[r²SCAN+U+rVV10] molybdenum triiodide (P6₃/mcm, no. 193): shear modulus G = 6.3 GPa, tensile modulus = 16.2 GPa, Poisson's coefficient ν = 0.29, crystal density = 5.27 g/cm3, bulk modulus under hydrostatic loading = 12.1 GPa, AU = 3.4
[DFT-r2SCAN] VMn (Pm-3m): shear modulus G = 82.6 GPa, tensile modulus = 189 GPa, Poisson's coefficient ν = 0.15, crystal density = 6.68 g/cm3, bulk modulus under hydrostatic loading = 89.4 GPa, AU = 0.00
[DFT-r2SCAN] NiRh₄Si₂ (R3̄m, no. 166): shear modulus G = 96.8 GPa, tensile modulus = 255 GPa, Poisson's coefficient ν = 0.32, crystal density = 9.37 g/cm3, bulk modulus under hydrostatic loading = 230 GPa, AU = 0.07
[DFT-r2SCAN] Rh2O3(II)-type gallium(III) oxide: shear modulus G = 108 GPa, tensile modulus = 281 GPa, Poisson's coefficient ν = 0.30, crystal density = 6.63 g/cm3, bulk modulus under hydrostatic loading = 235 GPa, AU = 0.26; vs lab value: Ga2O3 (C2/m): shear modulus = 79.9 GPa (single crystal, resonant ultrasound spectroscopy), Young's modulus = 209.3 GPa (single crystal, resonant ultrasound spectroscopy), Poisson's ratio = 0.31 (single crystal, resonant ultrasound spectroscopy), bulk modulus = 182.6 GPa (single crystal, resonant ultrasound spectroscopy); Ga2O3 (α (corundum), R-3c): density = 6.4762 g/cm³ (297 K, X-ray density)
[DFT-r2SCAN] InNbO4 (Pnc2): shear modulus G = 64.8 GPa, tensile modulus = 172 GPa, Poisson's coefficient ν = 0.33, crystal density = 6.19 g/cm3, bulk modulus under hydrostatic loading = 163 GPa, AU = 0.35; vs lab value: InNbO4 (wolframite, P2/c): bulk modulus = 179 GPa
[DFT-r2SCAN] As₂ScTi₂Zr (I4mm, no. 107): shear modulus G = 79.3 GPa, tensile modulus = 197 GPa, Poisson's coefficient ν = 0.24, crystal density = 5.94 g/cm3, bulk modulus under hydrostatic loading = 127 GPa, AU = 0.58
[r²SCAN+rVV10] BaGaPdSr (R3m, no. 160): shear modulus G = 4.0 GPa, tensile modulus = 11.1 GPa, Poisson's coefficient ν = 0.41, crystal density = 4.68 g/cm3, bulk modulus under hydrostatic loading = 17.3 GPa, AU = 4.6
[DFT-r2SCAN] Al₈Sr₃Y (R3m, no. 160): shear modulus G = 44.7 GPa, tensile modulus = 107 GPa, Poisson's coefficient ν = 0.20, crystal density = 3.49 g/cm3, bulk modulus under hydrostatic loading = 58.8 GPa, AU = 0.01
[DFT-r2SCAN] AgInS₄Zn₂ (I4̄2m, no. 121): shear modulus G = 23.5 GPa, tensile modulus = 63.3 GPa, Poisson's coefficient ν = 0.35, crystal density = 4.56 g/cm3, bulk modulus under hydrostatic loading = 69.0 GPa, AU = 0.89
[r²SCAN+rVV10] Bi₂O₂Sr₅ (P4/mmm, no. 123): shear modulus G = 28 GPa, tensile modulus = 70 GPa
[DFT-r2SCAN] AuCa₂IrN (P4/mmm, no. 123): shear modulus G = 48.2 GPa, tensile modulus = 123 GPa, Poisson's coefficient ν = 0.28, crystal density = 8.42 g/cm3, bulk modulus under hydrostatic loading = 79.6 GPa, AU = 2.4
[DFT-r2SCAN] EuCu5 (P6/mmm): shear modulus G = 41.3 GPa, tensile modulus = 109 GPa, Poisson's coefficient ν = 0.32, crystal density = 8.58 g/cm3, bulk modulus under hydrostatic loading = 102 GPa, AU = 0.06
[DFT-r2SCAN] Ca₂GaGe₃Zn₄ (P4̄m2, no. 115): shear modulus G = 28.6 GPa, tensile modulus = 75.5 GPa, Poisson's coefficient ν = 0.32, crystal density = 5.53 g/cm3, bulk modulus under hydrostatic loading = 69.5 GPa
[r²SCAN+rVV10] ordered Sn₀.₇₅Ge₀.₂₅S₂ (P4̄, no. 81): shear modulus G = 12 GPa, tensile modulus = 30 GPa
[DFT-r2SCAN] Ca5Pd4In (P4/mmm): shear modulus G = 20.5 GPa, tensile modulus = 54.6 GPa, Poisson's coefficient ν = 0.33, crystal density = 5.40 g/cm3, bulk modulus under hydrostatic loading = 53.7 GPa, AU = 1.4
[DFT-r2SCAN] ordered Ba₀.₂₅Sr₀.₇₅Al₂ (R3m, no. 160): shear modulus G = 37.3 GPa, tensile modulus = 89.4 GPa, Poisson's coefficient ν = 0.20, crystal density = 3.55 g/cm3, bulk modulus under hydrostatic loading = 49.3 GPa, AU = 0.00
[DFT-r2SCAN] CsIO4 (Pnma): shear modulus G = 7.4 GPa, tensile modulus = 19.4 GPa, Poisson's coefficient ν = 0.31, crystal density = 4.22 g/cm3, bulk modulus under hydrostatic loading = 16.4 GPa, AU = 0.54; vs lab value: density = 4.259 g/cm³ (H0_4)
[r²SCAN+rVV10] CsSn7Se8S6 (R-3): shear modulus G = 12 GPa, tensile modulus = 31 GPa
[r²SCAN+rVV10] Tl16Hg7TaTe16 (P1): shear modulus G = 7 GPa, tensile modulus = 19 GPa
[DFT-r2SCAN] Al₂AuGaLa (Imm2, no. 44): shear modulus G = 47.9 GPa, tensile modulus = 122 GPa, Poisson's coefficient ν = 0.28, crystal density = 7.37 g/cm3, bulk modulus under hydrostatic loading = 90.5 GPa, AU = 0.24
[DFT-r2SCAN] barium gallate (Cc, no. 9): shear modulus G = 18.2 GPa, tensile modulus = 47.8 GPa, Poisson's coefficient ν = 0.32, crystal density = 4.97 g/cm3, bulk modulus under hydrostatic loading = 29.9 GPa, AU = 8.4
[DFT-r2SCAN] Sr7Os4O19 (C2/m): shear modulus G = 53.8 GPa, tensile modulus = 139 GPa, Poisson's coefficient ν = 0.30, crystal density = 7.14 g/cm3, bulk modulus under hydrostatic loading = 113 GPa
[DFT-r2SCAN] AlN₂Ta (P6₃mc, no. 186): shear modulus G = 129 GPa, tensile modulus = 335 GPa
[r²SCAN+D4] Bi₂Se (P3̄m1, no. 164): shear modulus G = 18 GPa, tensile modulus = 46 GPa
[r²SCAN+rVV10] AlGa₃La₃ (Imm2, no. 44): shear modulus G = 31 GPa, tensile modulus = 78 GPa
[DFT-r2SCAN] AgCaFeP (P4/nmm, no. 129): shear modulus G = 23.7 GPa, tensile modulus = 63.3 GPa, Poisson's coefficient ν = 0.33, crystal density = 5.12 g/cm3, bulk modulus under hydrostatic loading = 60.2 GPa, AU = 4.8
[DFT-r2SCAN] BaRhGa2 (Cmcm): shear modulus G = 25.8 GPa, tensile modulus = 67.8 GPa, Poisson's coefficient ν = 0.31, crystal density = 6.82 g/cm3, bulk modulus under hydrostatic loading = 57.6 GPa, AU = 1.1
[DFT-r2SCAN] Ga₂IrY₈ (C2/m, no. 12): shear modulus G = 27.2 GPa, tensile modulus = 70.5 GPa, Poisson's coefficient ν = 0.30, crystal density = 5.86 g/cm3, bulk modulus under hydrostatic loading = 57.4 GPa, AU = 0.85
[DFT-r2SCAN] La2PdPtO6 (C2/m): shear modulus G = 39.3 GPa, tensile modulus = 109 GPa, Poisson's coefficient ν = 0.38, crystal density = 8.27 g/cm3, bulk modulus under hydrostatic loading = 149 GPa, AU = 3.7
[DFT-r2SCAN] LuYGaSbO7 (C2/c): shear modulus G = 97 GPa, tensile modulus = 246 GPa
[r²SCAN+rVV10] HgGaSbTe (R3m): shear modulus G = 22 GPa, tensile modulus = 58 GPa
[DFT-r2SCAN] Pt₂Rh₅ (C2/m, no. 12): shear modulus G = 141 GPa, tensile modulus = 363 GPa